Compound; Space group; System; experimental value; Theory; Result
Sn; P43212; -; "Sn (white tin, I41/amd): cohesive energy 3.13 eV per atom (heat of sublimation); Sn (white, tetragonal, I41/amd): density 7.31 g/cm³ (298 K)"; DFT-PBE; "density 6.26 g/cm³; energy above competing phases 63 meV/atom; cohesive energy 3.11 eV/atom; states at Fermi level 0.03 per eV per atom"
SrZnBi2; I4/mmm; -; -; r2SCAN, from the optical spectrum; plasma energy of the free electrons 4.08 eV
cubic cesium calcium bromide; -; -; -; r2SCAN, of the electrons alone; "birefringence 0.000; refractive index 1.707"
Cu2GaAlO4; P-3m1; -; CuAl0.5Ga0.5O2 (alloy, R-3m): band gap 2.84 eV (optical absorption); AM05; calculated band gap 1.33 eV
ordered Ge0.5Si0.5O2; C222_1; -; -; MACE-MPA-0 (machine-learned potential); volume 15.7 Å³ per atom
Ni9H; P-3m1; u: 3.0, double counting: fixed, kelvin: 600; -; PBEsol+DMFT at 600 K with U = 3 eV and a fixed double counting; magnetic ions' share of the states at the poorer edge of the gap by DMFT, taken as 0 if there is no gap or a wide band sets it 0.0 %
rock-salt NaF; Fm-3m; -; density 2.806 g/cm³, cohesive energy 181.8 kcal/mol; DFT-r2SCAN; "density 2.88 g/cm³; energy above competing phases -637 meV/atom; cohesive energy 3.93 eV/atom"
SrSn3; P6_3/mmc; -; -; DFT-r2SCAN; "density 6.19 g/cm³; energy above competing phases 68 meV/atom; cohesive energy 3.28 eV/atom; states at Fermi level 0.42 per eV per atom"
Ba2Rh3PdH; R3m; -; -; DFT-r2SCAN; "density 8.92 g/cm³; cohesive energy 4.16 eV/atom; states at Fermi level 0.51 per eV per atom"
phi-AgIn2; -; (001) in-plane biaxial strain of -0.5%; -; PET-MAD-S 1.6 (machine-learned potential); "energy relative to the unstrained cell 0.270 meV/atom; mean in-plane stress, positive in tension -0.376 GPa"
MgBe2N2; P-3m1; -1% uniaxial strain along [0001]; unstrained MgBe2N2 (P-3m1): volume 7.70 Å³/atom (diffraction); PET-MAD-S 1.6 (machine-learned potential); volume 7.5 Å³ per atom
Pu3PbB; Pm-3m; -; -; DFT-r2SCAN; "density 12.67 g/cm³; energy above competing phases 205 meV/atom; cohesive energy 4.04 eV/atom; states at Fermi level 1.79 per eV per atom"